First-principles data

- Ti4MnTe8 (R-3m): r²SCAN+rVV10 magnetisation 0.23 T, spin polarisation at Fermi level 64 %
- Ga5Ba6O (R-3c): DFT (r2SCAN) magnetisation 0.029 T, spin polarisation at Fermi level -12 %
- NpOs2Si2 (I4/mmm): DFT (r2SCAN) magnetisation 0.51 T, spin polarisation at Fermi level 7 %
- CoMn5Ti6 (Immm): DFT (r2SCAN) magnetisation 0.27 T, spin polarisation at Fermi level -65 %
- α-gadolinium metaborate: DFT (r2SCAN) magnetisation 0.83 T
- Ag3RuO3F3 (R3): DFT (r2SCAN) magnetisation 0.17 T, spin polarisation at Fermi level 100 %
- La8Co4In (C2/m): DFT (r2SCAN) magnetisation 0.018 T, spin polarisation at Fermi level -3 %
- Fr2PuF6 (P-3m1): r²SCAN+U magnetisation 0.24 T
- U2PdS4 (Fdd2): DFT (r2SCAN) magnetisation 0.31 T
- Sr2Fe3Sb(PO4)6 (R3): r²SCAN+U magnetisation 0.13 T
- RbCeC2O6 (C2/c): r²SCAN+U magnetisation 0.079 T
- AgBa4F10 (R-3m): DFT (r2SCAN) magnetisation 0.042 T
- Ag3(O2)F2 (C2/m): DFT (r2SCAN) magnetisation 0.12 T, spin polarisation at Fermi level -88 %
- Fe7La2 (R-3m): DFT (r2SCAN) magnetisation 1.29 T, spin polarisation at Fermi level -63 %
- BiNiF6 (P312): r²SCAN+U magnetisation 0.12 T, spin polarisation at Fermi level -63 %
- PdRhNiTi (Pmmm): DFT (r2SCAN) magnetisation 0.14 T, spin polarisation at Fermi level -61 %
- Cs4AcPa3O12 (Im-3m): DFT (r2SCAN) magnetisation 0.045 T, spin polarisation at Fermi level -39 %
- RbCrS2 (R-3m): DFT (r2SCAN) magnetisation 0.40 T
- CsKAgF6 (C2): DFT (r2SCAN) magnetisation 0.057 T
- MnCrTi (Imma): DFT (r2SCAN) magnetisation 0.25 T, spin polarisation at Fermi level 13 %
- ZnPt2Co (Pmmm): DFT (r2SCAN) magnetisation 0.53 T, spin polarisation at Fermi level -29 %
- MgUCl6 (C2/m): r²SCAN+rVV10 magnetisation 0.11 T
- GaRhRuFe (F-43m): DFT (r2SCAN) magnetisation 0.92 T, spin polarisation at Fermi level 64 %
- NiCrAs (Pnma): DFT (r2SCAN) magnetisation 0.89 T, spin polarisation at Fermi level 46 % [expt.: NiCrAs (P-62m): saturation moment per atom = 0.3713 μB (powder, 4.2 K, SQUID magnetometry)]
- PaNCl (Pmmn): r²SCAN+rVV10 magnetisation 0.17 T
- TlNpSnCl6 (P-31c): r²SCAN+U magnetisation 0.15 T
- VTiO4 (Pm): r²SCAN+U magnetisation 0.17 T
- PtRhFe (Cmcm): DFT (r2SCAN) magnetisation 1.18 T, spin polarisation at Fermi level -23 %
- Fe4ZnCuO8 (R3m): r²SCAN+U magnetisation 0.86 T [expt.: Cu0.5Zn0.5Fe2O4 (alloy, Fd-3m): saturation moment per atom = 0.671 μB]
- PuInKCl5 (P-1): r²SCAN+U magnetisation 0.22 T
- MnNa2RbBr6 (P1): r²SCAN+U+rVV10 magnetisation 0.15 T
- Rh2NiTa (P4/mmm): DFT (r2SCAN) magnetisation 0.14 T, spin polarisation at Fermi level -55 %